DFT results

zinc-blende GaP (F-43m), (001) plane strained biaxially by +1.6%
functional: GFN1-xTB (tight binding)
volume: 22.9 Å³ per atom
experiment: unstrained GaP (F-43m): volume = 20.24 Å³/atom (diffraction)

MgIn$_{2}$Te$_{3}$ (Immm)
functional: DFT (PBEsol)
density: 6.25 g/cm³
states at Fermi level: 0.30 per eV per atom

Hg$_{2}$ZnCl$_{4}$ (Pnma)
functional: r²SCAN+rVV10
formation energy: -0.94 eV per atom

LaIr2B2 (Fddd)
functional: r2SCAN meta-GGA
root-mean-square Fermi velocity: 4.37 10⁵ m/s

Tl$_{3}$Zn$_{2}$F$_{7}$ (R3m)
functional: r2SCAN meta-GGA
calculated band gap: 4.19 eV

TlSbP2Se6 (R3)
functional: vdW-DF-cx
calculated excess of a free layer's least direct gap over its band gap: 0.20 eV
depth of a free layer's highest filled level below the vacuum's: 5.49 eV
step in the vacuum level across a free layer: 0.27 eV
calculated excess of a free layer's band gap over the crystal's: 0.34 eV
net moment of a free layer: 0 μB per nm²

ordered Hg$_{0.6}$Zn$_{0.4}$Te (Imm2)
functional: HSE06 hybrid DFT
calculated least direct gap: 0.73 eV

RbN$_{3}$ (P4/mmm)
functional: DFT (PBEsol)
elastic constant C13: 11.21 GPa
elastic constant C33: 70.93 GPa
elastic constant C44: 0.93 GPa
Poisson's ratio (Hill average): 0.374

CaZnF$_{4}$ (I4$_{1}$/a), temperature: 300
functional: r2SCAN meta-GGA
lattice thermal conductivity in its best direction at 300 K by the Boltzmann equation in r2SCAN: 2.46 W/(m K)
mean lattice thermal conductivity with one isotope of each element at 300 K by the Boltzmann equation in r2SCAN: 2.23 W/(m K)
share of the heat-carrying phonons' scattering that is by four-phonon collisions at 300 K by the Boltzmann equation in r2SCAN: 19 %
free path beyond which half of the heat is carried at 300 K by the Boltzmann equation in r2SCAN: 4.3 nm

HfNb3B8 (P6/mmm)
functional: DFT (PBEsol)
density: 8.142 g/cm³
mean distance to the nearest neighbour: 2.005 Å
lattice constant a: 6.209 Å
lattice constant c: 3.321 Å
mean distance from Hf to its 12 nearest neighbours: 2.448 Å
mean distance from Nb to its 12 nearest neighbours: 2.442 Å

LaI2 (I4/mmm)
functional: phonons alone in r²SCAN, at 300 K
mean free path of electrons at 300 K in r2SCAN: 6.4 nm

Zn2SeTe (Pmn21)
functional: DFT (PBEsol)
transverse speed of sound in a polycrystal: 2.134 km/s
elastic Debye temperature: 242.5 K